When LuSbO4 (C2/c) is calculated with r²SCAN, the theoretical density is 8.34 g/cm3, the energy above the lowest-energy combination of other phases is 43 meV atom⁻¹ and the energy of cohesion is 5.60 eV atom⁻¹.

When Sn2Sr (P6_3/mmc) is calculated with isotropic Eliashberg theory in PBEsol, the superconducting transition temperature from isotropic Eliashberg theory is 0.6 K.

When MoTeO6 (R-3) is calculated with a learned potential, harmonic, on a structure that the potential relaxed and DFT didn't, the lowest Γ-point optical phonon frequency from a machine-learned potential (negative if imaginary) is 123 cm^-1, the MLIP highest zone-center phonon frequency without the non-analytical correction is 954 cm^-1, the phonon ω_min over cell-doubling q (ML potential, < 0 if imaginary) is 54 cm^-1, the wavenumber of the largest imaginary mode from a machine-learned force field (written as negative, 0 if absent) is 0 cm^-1, the highest phonon frequency from a machine-learned interatomic potential is 964 cm^-1 and the ⟨ωph⟩ (ML potential) is 408 cm^-1.

We ran r²SCAN on Hf2NbTi5Si8 (Pmm2) (+1.2% biaxial strain in the (010) plane) and found that its lattice parameter a is 3.676 angstrom, its lattice parameter b is 7.375 angstrom, its unit-cell parameter c is 9.311 angstrom, its theoretical density is 6.012 g/cm3, its mean nearest-neighbour distance is 2.595 angstrom and its smallest first-neighbour distance of niobium is 2.652 angstrom.

As measured, GaP (F-43m) has an electron mass of 0.25 m_e (n-type, cyclotron mass, B along [100], pulsed-field cyclotron resonance). When zinc-blende GaP (F-43m) (-0.75% biaxial strain in the (001) plane) is calculated with GGA-PBEsol, the CBM effective mass is 0.31 m0.

We ran r²SCAN+U on Ga3Fe6Co3O16 (Pm) and found that its net magnetic moment μ is 0.29 μ_B/atom.

When SnHgRb2Te4 (I-42m) is calculated with r²SCAN+rVV10, the shear modulus of elasticity is 12 GPa and the modulus of elasticity is 30 GPa.

When VMn2F6 (R3) is calculated with r²SCAN+U, the maximum atomic magnetic moment μ_max is 4.23 μB, the saturation magnetization is 0.65 T and the ferromagnetic stabilization energy relative to the lowest competing magnetic order is -16 meV per magnetic atom.

We ran HSE on BaZnO2 (barium zincate) (P3_121) and found that its net magnetic moment μ is 0.00 μ_B/atom.

As measured, B2O3 (P3121) has a volume of 9.05 Å³/atom (diffraction). As measured, B2O3 (α (hexagonal), P3121) has a formation enthalpy of -1272.8 kJ/mol (single crystal). We ran a learned potential, on a structure that the potential relaxed and DFT didn't on B2O3 (boron trioxide) (P2_1/m) and found that its volume after relaxation with a machine-learning interatomic potential instead of DFT is 12.91 Å³ per atom, its E_f (MLIP energy and geometry, not DFT-relaxed) is -2.645 eV atom⁻¹ and its energy relative to competing phases from a machine-learning potential, on a geometry optimized with the potential but not with DFT is 42 meV atom⁻¹.

We ran HSE on Ga4CuAs3S2 (I-4m2) and found that its net magnetic moment μ is 0.00 μ_B/atom.

We ran r²SCAN+rVV10 on Ge3Ir2Se3 (R-3) and found that its average volume per atom is 19.8 Å³ per atom.

We ran PET-OMat-S (machine-learned potential) on Ag2RhIr (P3m1) and found that its frequency of the lowest Γ-point optical mode (negative values denote imaginary frequencies) is 52.66 cm^-1.

When RhVO4 (rhodium vanadate) (Cmcm) is calculated with r²SCAN, the formation energy is -1.86 eV atom⁻¹.

When BiIBr2 (Pnma) is calculated with r²SCAN+D3, the net magnetic moment μ is 0.00 μ_B/atom.

When a nanosheet of GeBiSbTe4 (R3m) (2 layers) is calculated with DFT-LDA (remark: doubtful), the workfunction is 4.36 eV.